## hexagonal TiO in P6_3/mmc
DFT-PBEsol results
entropy at 298.15 K: 32.82 J/(mol K)
observed: TiO (monoclinic, C2/m): standard entropy 34.7 J/(mol K) (298 K)

## tetragonal RuZr2Si2 in P4/mbm
PBEsol, harmonic results
ratio of the lowest phonon gap's upper edge to its lower (1 if there is no gap) by PBEsol: 1.36
zero-point energy by PBEsol: 44.3 meV per atom
vibrational entropy at 298 K by PBEsol: 132.0 J/(mol K)

## calcite-type GaBO3 in R-3c
DFT-PBEsol results
lowest optical phonon at the zone centre (negative if imaginary): 214.7 cm⁻¹
mean linear thermal expansion coefficient at 300 K: 6.196 10⁻⁶/K
mean Grüneisen parameter at 300 K: 1.222
heat capacity at constant pressure at 300 K: 77.80 J/(mol K)
entropy at 298.15 K: 63.80 J/(mol K)

## Mn3O5 in P-1
PET-OMat, quasi-harmonic to first order, at constant pressure, on a structure that the potential relaxed and DFT didn't results
heat capacity at constant pressure at 300 K by a learned potential: 151.2 J/(mol K)

## alpha-AlNa3F6
r2SCAN, harmonic, at constant volume results
harmonic heat capacity at 298 K by r2SCAN: 207 J/(mol K)
observed: heat capacity 222 J/(mol K) (cryolite, 289 to 328 K)

## orthorhombic OsRuB2 in Imm2, element: Ru
PBEsol, harmonic results
ratio of the lowest phonon gap's upper edge to its lower (1 if there is no gap) by PBEsol: 1.61
zero-point energy by PBEsol: 73.2 meV per atom
vibrational entropy at 298 K by PBEsol: 67.2 J/(mol K)
mean frequency of Ru's vibrations by PBEsol: 244 cm⁻¹
mean force constant of Ru by PBEsol: 390 N/m
root-mean-square displacement of Ru along one axis at 0 K by PBEsol: 0.0275 Å

## AlB2-type YB2, pressure: 8 GPa
DFT-PBEsol results
entropy at 298.15 K: 43.59 J/(mol K)

## NaAuSe in Pnma, element: Na
r2SCAN+rVV10, harmonic, at constant volume results
harmonic heat capacity at 298 K by r2SCAN: 72.3 J/(mol K)

## cubic Rh in Fm-3m
DFT-PBEsol results
mean linear thermal expansion coefficient at 300 K: 7.651 10⁻⁶/K
mean Grüneisen parameter at 300 K: 2.286
heat capacity at constant pressure at 300 K: 24.70 J/(mol K)
entropy at 298.15 K: 30.83 J/(mol K)
observed: linear thermal expansion coefficient 8.1 10⁻⁶/K (293 to 323 K), Grüneisen parameter 2.2 (from cV/beta extrapolated to 0 K), heat capacity 5.98 cal/(mol K) (fcc, 298 K), standard entropy 32 J/(mol K) (298 K)

## GaBAs2 in P-4m2
DFT-PBEsol results
lowest optical phonon at the zone centre (negative if imaginary): 110.5 cm⁻¹
mean linear thermal expansion coefficient at 300 K: 5.571 10⁻⁶/K
thermal expansion coefficient across the c axis at 300 K: 5.202 10⁻⁶/K
thermal expansion coefficient along the c axis at 300 K: 6.310 10⁻⁶/K
mean Grüneisen parameter at 300 K: 0.821
heat capacity at constant pressure at 300 K: 84.32 J/(mol K)

## cubic ordered MgSe0.75S0.25 in Pm-3m
DFT-PBEsol results
mean linear thermal expansion coefficient at 300 K: 17.41 10⁻⁶/K
mean Grüneisen parameter at 300 K: 1.800
heat capacity at constant pressure at 300 K: 47.96 J/(mol K)
entropy at 298.15 K: 62.92 J/(mol K)

## Zr3Nb2Si3C in P63/mcm
PBEsol, quasi-harmonic to first order, at constant pressure, with the electrons' part, if any results
heat capacity at constant pressure at 300 K by PBEsol: 195.3 J/(mol K)

## CuRh3 in Pm-3m
PET-OMAD-S (machine-learned potential) results
mean linear thermal expansion coefficient at 300 K: 9.620 10⁻⁶/K
mean Grüneisen parameter at 300 K: 2.381
heat capacity at constant pressure at 300 K: 96.32 J/(mol K)
entropy at 298.15 K: 129.52 J/(mol K)

## tetragonal CoLi2SiO4 in I-42m
harmonic phonons (r2SCAN+U, with PBE+U's Born charges) results
ratio of the lowest phonon gap's upper edge to its lower (1 if there is no gap) by r2SCAN+U: 1.27
zero-point energy by r2SCAN+U: 85.3 meV per atom
vibrational entropy at 298 K by r2SCAN+U: 112.8 J/(mol K)
harmonic heat capacity at 298 K by r2SCAN+U: 134.4 J/(mol K)

## cubic RhKCs2F6 in Fm-3m
PBEsol, quasi-harmonic to first order, at constant pressure results
heat capacity at constant pressure at 300 K by PBEsol: 232 J/(mol K)

## trigonal Cd2CaAs2 in P-3m1
PET-OMAD-S (machine-learned potential) results
lowest optical phonon at the zone centre (negative if imaginary): 64.18 cm⁻¹
mean linear thermal expansion coefficient at 300 K: 15.40 10⁻⁶/K
thermal expansion coefficient across the c axis at 300 K: 12.12 10⁻⁶/K
thermal expansion coefficient along the c axis at 300 K: 21.96 10⁻⁶/K
mean Grüneisen parameter at 300 K: 1.425
heat capacity at constant pressure at 300 K: 122.80 J/(mol K)

## L12 Pt3Sc
PET-OMAD-S (machine-learned potential) results
lowest optical phonon at the zone centre (negative if imaginary): 127.2 cm⁻¹
mean linear thermal expansion coefficient at 300 K: 11.24 10⁻⁶/K
mean Grüneisen parameter at 300 K: 2.645
heat capacity at constant pressure at 300 K: 97.72 J/(mol K)
entropy at 298.15 K: 143.64 J/(mol K)

## orthorhombic In4HgNi in Cmmm
a learned potential, harmonic, at constant volume, on a structure that the potential relaxed and DFT didn't results
harmonic heat capacity at 298 K by a learned potential: 145.8 J/(mol K)

## O3-CoLiO2, element: Li
r2SCAN+U, harmonic results
ratio of the lowest phonon gap's upper edge to its lower (1 if there is no gap) by r2SCAN+U: 1
zero-point energy by r2SCAN+U: 80.8 meV per atom
vibrational entropy at 298 K by r2SCAN+U: 50.0 J/(mol K)
mean frequency of Li's vibrations by r2SCAN+U: 357 cm⁻¹
mean force constant of Li by r2SCAN+U: 54 N/m
root-mean-square displacement of Li along one axis at 0 K by r2SCAN+U: 0.0846 Å
observed: standard entropy 52.44 J/(mol K) (298.15 K, adiabatic calorimetry)

## rhombohedral YKS2 in R-3m
PET-OMAD-S (machine-learned potential) results
lowest optical phonon at the zone centre (negative if imaginary): 102.5 cm⁻¹
mean linear thermal expansion coefficient at 300 K: 16.39 10⁻⁶/K
thermal expansion coefficient across the c axis at 300 K: 15.12 10⁻⁶/K
thermal expansion coefficient along the c axis at 300 K: 18.94 10⁻⁶/K
mean Grüneisen parameter at 300 K: 1.397
heat capacity at constant pressure at 300 K: 95.48 J/(mol K)

## trigonal Rh3AlBe2 in P-3m1
PET-OMAD-S (machine-learned potential) results
mean linear thermal expansion coefficient at 300 K: 9.571 10⁻⁶/K
mean Grüneisen parameter at 300 K: 1.831
heat capacity at constant pressure at 300 K: 130.02 J/(mol K)
entropy at 298.15 K: 140.04 J/(mol K)

## hexagonal Ir2Cs3Br9 in P6_3/mmc, element: Cs
r2SCAN, harmonic results
ratio of the lowest phonon gap's upper edge to its lower (1 if there is no gap) by r2SCAN: 1.07
zero-point energy by r2SCAN: 19.6 meV per atom
vibrational entropy at 298 K by r2SCAN: 665 J/(mol K)
mean frequency of Cs's vibrations by r2SCAN: 49 cm⁻¹
mean force constant of Cs by r2SCAN: 20 N/m

## LiCu2Al in Fm-3m
DFT-PBEsol results
lowest optical phonon at the zone centre (negative if imaginary): 138.9 cm⁻¹
mean linear thermal expansion coefficient at 300 K: 17.12 10⁻⁶/K
mean Grüneisen parameter at 300 K: 1.752
heat capacity at constant pressure at 300 K: 90.32 J/(mol K)
entropy at 298.15 K: 110.12 J/(mol K)

## cubic Rb2Se
PET-OMAD-S (machine-learned potential) results
lowest optical phonon at the zone centre (negative if imaginary): 77.24 cm⁻¹
mean linear thermal expansion coefficient at 300 K: 22.07 10⁻⁶/K
mean Grüneisen parameter at 300 K: 1.023
heat capacity at constant pressure at 300 K: 75.48 J/(mol K)
entropy at 298.15 K: 159.66 J/(mol K)
observed: heat capacity 74.7 J/(mol K) (298.15 K)

## scheelite WSrO4 in I4_1/a
DFT-PBEsol results
lowest optical phonon at the zone centre (negative if imaginary): 67.60 cm⁻¹
mean linear thermal expansion coefficient at 300 K: 11.77 10⁻⁶/K
mean Grüneisen parameter at 300 K: 1.139
heat capacity at constant pressure at 300 K: 116.58 J/(mol K)
entropy at 298.15 K: 141.84 J/(mol K)
observed: linear thermal expansion coefficient 27.3 10⁻⁶/K (scheelite, single crystal, along c), heat capacity 125.5 J/(mol K) (298 K), standard entropy 133.9 J/(mol K) (298 K)

## cubic ordered BaTe0.75Se0.25 in Pm-3m
PET-OMAD-S (machine-learned potential) results
mean linear thermal expansion coefficient at 300 K: 18.27 10⁻⁶/K
mean Grüneisen parameter at 300 K: 1.748
heat capacity at constant pressure at 300 K: 50.62 J/(mol K)
entropy at 298.15 K: 100.98 J/(mol K)

## LaIr5Ge3 in Pnma, element: Ge
a learned potential, harmonic, on a structure that the potential relaxed and DFT didn't results
ratio of the lowest phonon gap's upper edge to its lower (1 if there is no gap) by a learned potential: 1.1
zero-point energy by a learned potential: 28.2 meV per atom
vibrational entropy at 298 K by a learned potential: 328.5 J/(mol K)
mean frequency of Ge's vibrations by a learned potential: 214 cm⁻¹
root-mean-square displacement of Ge along one axis at 298 K by a learned potential: 0.071 Å

## La2Ir3Al9 in Cmcm
r2SCAN, quasi-harmonic to first order, at constant pressure, with the electrons' part, if any results
heat capacity at constant pressure at 300 K by r2SCAN: 322 J/(mol K)

## orthorhombic SnGaPd4Ba2 in Pmm2
PBEsol, quasi-harmonic to first order, at constant pressure, with the electrons' part, if any results
heat capacity at constant pressure at 300 K by PBEsol: 199.2 J/(mol K)

## trigonal RuTiSb2 in P-3m1, element: Sb
a learned potential, harmonic, at constant volume, on a structure that the potential relaxed and DFT didn't results
harmonic heat capacity at 298 K by a learned potential: 94.0 J/(mol K)

## NaCl-type YS, pressure: 1.5 GPa
DFT-PBEsol results
mean linear thermal expansion coefficient at 300 K: 10.02 10⁻⁶/K
mean Grüneisen parameter at 300 K: 1.746
heat capacity at constant pressure at 300 K: 46.68 J/(mol K)
entropy at 298.15 K: 58.60 J/(mol K)

## rutile GeO2 in P42/mnm
PET-OMAD-S (machine-learned potential) results
mean linear thermal expansion coefficient at 300 K: 5.531 10⁻⁶/K
mean Grüneisen parameter at 300 K: 1.194
heat capacity at constant pressure at 300 K: 52.50 J/(mol K)
entropy at 298.15 K: 42.66 J/(mol K)
observed: linear thermal expansion coefficient 4.51 10⁻⁶/K (tetragonal, 300 K, directional average), Grüneisen parameter 1.166 (rutile, 293 K, thermal, from Hill average bulk modulus, ultrasonic pulse), heat capacity 50.166 J/(mol K) (tetragonal, 298 K), standard entropy 39.71 J/(mol K) (tetragonal, 298 K)